- C<sub>6</sub>Cl<sub>4</sub>S<sub>6</sub>Fe<sub>2</sub> (space group C2/m, monoclinic), at 2 GPa: r2SCAN+rVV10 volume 22.0 Å3/atom
- olivine-type cadmium orthogermanate: r2SCAN volume 13.8 Å3/atom; vs measured: volume 13.54 Å³/atom (diffraction)